First-principles data

Crystal  Symmetry  Method  Result  expt.
cubic Cs2AgBiBr6  -  B3LYP  calculated lowest direct bandgap 3.54 eV  Cs2AgBiBr6 (Fm-3m): smallest direct gap = 2.5 eV (film, optical absorption)
CsYTiSe4  P21/m  HSE06  calculated lowest direct bandgap 2.55 eV; calculated E_gap with SO coupling 2.52 eV  -
anglesite (PbSO4)  Pnma, No. 62  vdW-DF2  calculated lowest direct bandgap 4.01 eV  -
monoclinic CsRb2MoF6  P21/c, No. 14  HSE06  calculated lowest direct bandgap 3.88 eV  -
tetragonal Ga5I4Br  I4, No. 79  HSE06  calculated lowest direct bandgap 1.81 eV; calculated E_gap with SO coupling 1.76 eV; calculated direct band gap with SOC 1.76 eV  -
rhombohedral InGeTe3  R-3, No. 148  HSE06  calculated lowest direct bandgap 1.28 eV; calculated E_gap with SO coupling 0.95 eV; calculated direct band gap with SOC 1.00 eV  -
CdZn3S4  P-43m  HSE06  calculated lowest direct bandgap 2.88 eV; D_calc 4.27 g/cm³; energy above the convex hull of competing phases 16 meV per atom  Cd0.25Zn0.75S (alloy, P63mc): band gap = 3.2 eV (film, optical absorption)
In2AlAs3  I-4m2  GW (G₀W₀@r2SCAN)  calculated lowest direct bandgap 1.22 eV; quasi-particle pole strength at the valence band top 0.77; renormalisation factor Z at the conduction-band minimum 0.79; calculated E_gap with SO coupling 1.12 eV; calculated direct band gap with SOC 1.12 eV  -
monoclinic AgPdZr2F11  C2/m, No. 12  HSE06  calculated lowest direct bandgap 3.16 eV  -
Cs2Rb3IrO6  C2/m  HSE06  calculated lowest direct bandgap 1.03 eV  -
monoclinic Ac2OsO6  P21/c, No. 14  HSE06  calculated lowest direct bandgap 1.57 eV  -
Tl(NH3)2Cl  C2/c  HSE06  calculated lowest direct bandgap 4.38 eV; calculated E_gap with SO coupling 4.26 eV; calculated direct band gap with SOC 4.26 eV  -